Simulation summary

| crystal | space group | system | functional | remark | result | measured |
|---|---|---|---|---|---|---|
| Pnma Tl2BeF4(001)/I-42d CuInS2(110) | - | - | r²SCAN+rVV10 | - | ideal work of separation (W_sep) 0.403 J/m^2; d_min (film–substrate) 2.17 Å; interface dipole -1.03 eV | - |
| ammonium aluminium borohydride | #70 | - | r²SCAN+rVV10 | - | E_above_hull 6 meV per atom; E_coh 3.27 eV atom⁻¹; mass density 0.80 g cm⁻³ | - |
| titanium ditelluride | #166 | - | r²SCAN+rVV10 | - | rigidity modulus 14.6 GPa; modulus of elasticity in tension 37.3 GPa; Poisson's ratio σ 0.28; mass density 5.94 g cm⁻³; bulk modulus B 25.6 GPa; universal anisotropic index 3.0 | TiTe2 (1T, CdI2-type trigonal, P-3m1): bulk modulus = 28.6 GPa (powder, high-pressure synchrotron XRD); TiTe2 (CdI2 type, P-3m1): density = 6.26 g/cm³ (X-ray diffraction) |
| tetragonal CHN | #107 | pressurized to 4.5 GPa | r²SCAN+D3(BJ) | - | lowest ω_opt(Γ) (< 0 if imaginary) 307.1 cm^-1 | - |
| N-niobium pentoxide | - | point defect V_O⁰, 4i site at (0.05, 0, 0.65), O-rich conditions | r2SCAN | - | E_f (unrelaxed) 6.12 eV; ΔM_tot 0.0 μ_B | - |
| KNa2P3O6N3H3·2H2O | #2 | - | r2SCAN | - | C44 18.3 GPa; C55 14.9 GPa; C66 20.3 GPa; C14 -2.8 GPa; C15 -0.5 GPa; C16 -6.3 GPa | - |
| CaPd5Si2 | #71 | - | r2SCAN | - | volume per atom 16.6 Å^3/atom | - |
| Be6S5O | #157 | - | PBEsol+D3(BJ) | without LO-TO splitting | highest Γ-point phonon frequency 701 cm^-1 | - |
| Zr0.938Ru0.062O2 | #14 | random-alloy phase | r2SCAN | - | mean magnitude of ms(Ru) inside atomic spheres 1.11 μ_B | - |
| Sr3Co2O5Cl2 | Imm2 | - | r²SCAN+U | - | root mean square displacement (RMSD) of Sr along the crystallographic a axis at 298 K 0.088 Å; RMS atomic displacement (Sr, b axis, 298 K) 0.101 Å; root mean square atomic displacement (Sr, ∥ c, 298 K) 0.087 Å; root mean square displacement (RMSD) of Co along the crystallographic a axis at 298 K 0.072 Å; RMS atomic displacement (Co, b axis, 298 K) 0.086 Å; root mean square atomic displacement (Co, ∥ c, 298 K) 0.076 Å | - |
| NH4BeCl3 | P1 | - | r²SCAN+rVV10 | - | avg. Bader vol. (N) 15.5 Å^3; avg. Bader vol. (H) 3.1 Å^3; avg. Bader vol. (Be) 1.8 Å^3; avg. Bader vol. (Cl) 30.9 Å^3 | - |
| RhPS | P213 | - | the RPA on a reaction (on r²SCAN's orbitals) | - | RPA-calculated energy change on liberating solid sulfur 1.07 eV per S atom | - |
| Y2CuZn | #225 | - | r2SCAN | - | calculated E_gap 0.00 eV | - |
| In2Ga3P4Sb | #160 | - | r2SCAN | - | volume per atom 24.1 Å^3/atom | - |
| magnesite (magnesium carbonate) | #167 | point defect Zn_Mg, Δμ at the growth limit of lowest defect ΔHf | r²SCAN with HSE06 band edges | further charges may be stable | ΔHf (EF = E_VBM + Eg/2) 0.08 eV | - |
| CaHfRu6B4 (001) | #47 | - | RPBE | - | RPBE molecular adsorption energy of N2 -1.12 eV | - |
| YVRh2Sb2 | Pmn21 | - | r2SCAN | - | me* 1.60 mₑ | - |
| Ca3Al3NbSi2O14 | P321 | Al vacancy | r²SCAN with HSE06 band edges | further charges may be stable | zero-phonon line (ZPL) for electron capture at q = +1 3.37 eV; classical energy barrier to non-radiative electron capture by the defect in charge state +1 0.00 eV | - |
| CuU3O10 | #2 | - | r2SCAN | - | E_above_hull 0.0 meV per atom; E_coh 6.37 eV atom⁻¹; mass density 7.56 g cm⁻³; formation energy per atom including spin-orbit coupling -2.925 eV atom⁻¹ | - |
| PdCu6Au5 | Immm | - | r2SCAN | metallic, and in good metals electrons carry most of the heat | bulk/shear modulus ratio 3.43; longitudinal sound velocity 3.97 km/s; transverse sound velocity 1.82 km/s; mean acoustic wave velocity 2.05 km/s; θD 251 K; minimum phonon thermal conductivity 0.72 W/(m·K) | - |
| Cs2NaTmBr6 | #225 | - | r²SCAN+rVV10 | - | me* (DOS) 3.5 mₑ; Nc at room temperature 1.6e+20 cm⁻³; CB1–CB2 separation 0.00 eV; hole effective mass mp* 1.8 mₑ; density of states effective mass of holes 6.8 mₑ; Nv at room temperature 4.5e+20 cm⁻³ | - |
| C10H8ClN3O2 | P-1 | - | r²SCAN+rVV10 shifted to the HSE06 gap | - | calculated excess of the optical onset over the energy gap 0.06 eV; photon energy hν at the 10 per micron onset of direct absorption 2.66 eV; 589 nm absorption coefficient due to k-conserving transitions 0.00 per μm; η_max of an ideal 0.5 μm thick solar cell (direct transitions only) 9.2 % | - |
| MnAlSi (112) | #129 | - | r2SCAN | - | surface formation energy 1.68 J/m^2 | - |
| TcCoIn | #107 | - | r2SCAN | - | in-plane strain for the best match to the Si(001) substrate without symmetry breaking 4.9 %; minimum matching area on Si(001) within 2% lattice mismatch 74 Å²; epitaxial strain on Si(001) (best simple symmetry-preserving lattice match) 4.9 %; ε_misfit on Si(001) (best simple lattice match) 4.9 % | - |
| orthorhombic barium disilicide | - | - | r²SCAN + SOC | The undoped crystal's own electrons and holes change the coefficient by 10 μV/K or more up to 10¹⁸ per cm³ at 900 K, and the second set's often at heavier doping and lower temperature too. Those values hang on the gap, and on giving electrons and holes the same relaxation time. r2SCAN usually makes a gap too narrow. HSE06 gives these bands a gap of 1.28 eV | thermoelectric power of the undoped crystal parallel to the a axis at 600 K 458 μV/K; thermoelectric power of the undoped crystal parallel to the a axis at 900 K 296 μV/K; b-axis Seebeck coefficient αb (undoped, T = 600 K) -436 μV/K; b-axis Seebeck coefficient αb (undoped, T = 900 K) -444 μV/K; Seebeck coefficient Sc of the undoped material at 600 K -276 μV/K; Seebeck coefficient Sc of the undoped material at 900 K -295 μV/K | - |
| R-3c Ga2O3(0001)/P-3m1 Ge2Sb2Te5(0001) interface | - | - | r²SCAN+rVV10 with HSE06 band edges | - | VBO (film relative to the substrate) -2.14 eV; CBO (film relative to the substrate) 2.16 eV | - |
| double perovskite NaPr2IrO6 | - | - | r2SCAN | - | formation energy from the elements -2.44 eV atom⁻¹ | - |
| Ag2Cr3SbS8 | #166 | - | r2SCAN | - | volume per atom 19.6 Å^3/atom | - |
| tungsten digermanide | #180 | - | HSE06 | - | G_VRH 119.5 GPa; E_Hill 298.7 GPa; C11 347.1 GPa; C12 79.69 GPa; C13 140.8 GPa; C33 396.3 GPa | - |
| Au2Zn2Sn | P4/mbm | - | r2SCAN | - | N(EF) 0.35 per eV per atom | - |
| LaPd6Te2 | #107 | - | r2SCAN | - | unscreened Drude plasma frequency ħω_p 3.06 eV; smallest principal Drude plasma energy ħω_p 2.57 eV; lowest volume plasmon energy Ep 11.90 eV; localized surface plasmon resonance quality factor −ε1/ε2 at 633 nm 0.05; solar-weighted absorptance of an optically thick sample 47 %; luminous transmittance of a 10 nm thick film 32 % | - |
| SrBiBS4 | #12 | electron carriers | r²SCAN + SOC | - | largest ratio of power factor to scattering time at room temperature 22 ×10¹⁰ W/(m K² s); largest ratio of power factor to scattering time at 600 K 42 ×10¹⁰ W/(m K² s); largest ratio of power factor to scattering time at 900 K 60 ×10¹⁰ W/(m K² s) | - |